Computed values

crystal; symmetry; case; functional; remark; result; experiment
Mg3(PO4)2·8H2O; C2/m; -; r²SCAN+rVV10; -; "energy above hull 0.0 meV/atom; cohesive energy 4.31 eV/atom; density 2.33 g/cm³"; density = 2.195 g/cm³ (bobierrite)
SrHfF6; P21/c; holes; HSE06 with spin–orbit coupling; The holes are so heavy that they may hop rather than move in bands, which the calculation assumes; "highest power factor over relaxation time (300 K) 1.1 ×10¹⁰ W/(m K² s); highest power factor over relaxation time (600 K) 1.8 ×10¹⁰ W/(m K² s); highest power factor over relaxation time (900 K) 2.1 ×10¹⁰ W/(m K² s)"; -
Ba5Co5O14; C2; -; r²SCAN+U; -; "density 6.06 g/cm³; energy above competing phases 2 meV/atom"; -
ScHfSe₃; C2/m; -; DFT-r2SCAN; -; formation energy -1.67 eV/atom; -
HfTa₃C₄; Pm3̄m; -; DFT-r2SCAN; -; volume 11.4 Å³/atom; -
HfN; P6₃/mmc; (112̄0)-oriented surface, t_film = 7.9 Å; DFT-HSE06; -; work function 3.68 eV; HfN (Fm-3m): work function = 3.7 eV
Cs6TiS4; P63mc; -; r²SCAN+rVV10; -; distance to the next valence band of its spin 0.12 eV; -
Cs₂Ac₂HfS₆; C2/m; -; r²SCAN+rVV10; -; calculated least direct gap with spin-orbit coupling 2.72 eV; -
SrSnO₂; Pmmn; -; SevenNet-0 (machine-learned potential); -; lowest optical phonon at the zone centre (negative if imaginary) 31.56 cm⁻¹; -
NiRuGe₂; Pmc2₁; -; DFT-r2SCAN; -; "mean Bader basin volume (Ni) 12.0 Å³; mean Bader basin volume (Ru) 16.0 Å³; mean Bader basin volume (Ge) 14.0 Å³"; -
BaBe2MnCl8; R-3; -; r²SCAN+U; -; site moments (Mn) 4.52 μB; -
Gd₂HgO₄; C2/m; -; DFT-r2SCAN; -; largest spin moment within a sphere 6.85 μB; -
Cs₃FeCl₅; I4/mcm; -; r²SCAN+U+rVV10; -; net magnetic moment 0.44 μB/atom; -
NbNiSi; Pnma; (001)-oriented surface, t_film = 14.0 Å; DFT-r2SCAN; -; surface energy 2.88 J/m2; -
BaCaVF6; P-31c; -; r²SCAN with spin–orbit coupling; -; spin magnetisation 0.22 T; -
SnP₄O₁₁; P2₁/c; -; DFT-r2SCAN; -; "electrons per atom (filled shells, O 2p) 4.8; band centre from the valence band top (filled shells, O 2p) -4.23 eV"; -
double perovskite Lu₂NiMnO₆; -; -; r²SCAN+U; -; "mean on site force constant (Lu) 230 N/m; mean on site force constant (Ni) 224 N/m; mean on site force constant (Mn) 473 N/m; mean on site force constant (O) 205 N/m"; -
CaGa₂O₄; Fd3̄m; -; DFT-r2SCAN; -; "nearest neighbours (Ga–O) 2.02 Å; nearest neighbours (Ca–O) 2.16 Å"; -
Ba₃Ta₂S₈; P2/m; valence-band holes; r²SCAN with spin–orbit coupling; The undoped crystal's own electrons and holes change the coefficient by 10 μV/K or more up to 10¹⁸ per cm³ at 900 K, and the second set's often at heavier doping and lower temperature too. Those values hang on the gap, and on giving electrons and holes the same relaxation time. r2SCAN usually makes a gap too narrow. HSE06 gives these bands a gap of 1.36 eV; "Seebeck coefficient at 300 K (doping 1e+18 per cm³) 495 μV/K; Seebeck coefficient at 300 K (doping 1e+19 per cm³) 299 μV/K; Seebeck coefficient at 300 K (doping 1e+20 per cm³) 121 μV/K; Seebeck coefficient at 300 K (doping 1e+21 per cm³) 39 μV/K"; -
CuAg₄Au₄; I4/mmm; -; DFT-r2SCAN; -; "unscreened plasma energy of free electrons 8.00 eV; plasmonic quality −ε1/ε2 at 633 nm 5.3; sunlight absorbed by an opaque piece 17 %; daylight through a 10 nm film 57 %; width of hyperbolic range 0.00 eV; mean interband ε2 from 800 to 2500 nm 20"; -
BaSr₂Ca₂Mg; I4̄m2; -; DFT-PBEsol; -; "density of states within about 0.4 eV of the Fermi level 1.317 states/eV per atom; shear modulus (Hill average) 8.03 GPa; Young's modulus (Hill average) 20.42 GPa; highest zone-centre vibration of the computed cell 180.2 cm⁻¹; energy of mixing from BaCa4Mg and BaSr4Mg in the P4/mmm structure 7.636 meV/atom; Poisson's ratio (Hill average) 0.272"; -
LaPd; Pnma; -; DFT-r2SCAN; -; "interband ε2 (0.5 eV) 70; interband ε2 (0.75 eV) 43; interband ε2 (1 eV) 30; interband ε2 (1.25 eV) 20; interband ε2 (1.5 eV) 18; interband ε2 (2 eV) 20"; -
Ba₂Mn₂S₅; P4/mmm; -; DFT-r2SCAN; -; "field gradient Vzz (Mn) 3.55 ×10²¹ V/m²; field gradient's asymmetry (Mn) 0.00; quadrupole coupling size (Mn) 28.3 MHz; highest NQR line (Mn) 8.50 MHz"; -
C₁₈H₂₀CuN₂O₄; P1̄; -; r²SCAN+rVV10; -; "field gradient Vzz (N) 9.20 ×10²¹ V/m²; field gradient's asymmetry (N) 0.45; quadrupole coupling size (N) 4.55 MHz; highest NQR line (N) 3.92 MHz; field gradient Vzz (Cu) 3.65 ×10²¹ V/m²; field gradient's asymmetry (Cu) 0.99"; -
Hf₆AlP₂; P6̄2m; -; r²SCAN+rVV10; -; volume 18.4 Å³/atom; -
Cd3Hg2Se3Te2; Cm; -; MACE-MPA-0+D3(BJ) (machine-learned potential); -; bulk modulus 41 GPa; -
Sc₂ZrAg₃; P4/mmm; -; DFT-r2SCAN; -; volume 19.9 Å³/atom; -
InSb; -; -1.6% (110) biaxial strain; DFT-HSE06; -; volume 34.2 Å³/atom; unstrained InSb (F-43m): volume = 33.98 Å³/atom (diffraction)
CsNpV₂O₈; C2/m; -; DFT-HSE06; -; calculated band gap 2.60 eV; -
Sr₂RhPd₃Ga₄; P4̄m2; -; DFT-r2SCAN; -; formation energy -0.75 eV/atom; -
α-quartz SiO₂; -; migration of the C_{O}–v_{O} pair, q=-2; RPA+ on r²SCAN's orbitals; "The r2SCAN search in the smaller supercell gave a path whose top lies 0.4 eV above this path's highest saddle in that same cell; In r2SCAN a form with the empty site further from the guest, or the host further rearranged, lies up to 0.8 eV below the lowest compact form; The r2SCAN search in 72 sites also met a path whose top is at only about 4.2 eV; The lowest form's or the saddle's largest moves, in the smaller cell and then in HSE06, add up to over 0.8 Å, so HSE06's value is less sure; this method missed its lab check"; migration barrier (along [0 0 1]) 4.38 eV; -
CuAlTeS; I2₁2₁2₁; (011)-oriented surface; DFT-r2SCAN; -; surface energy 0.42 J/m2; -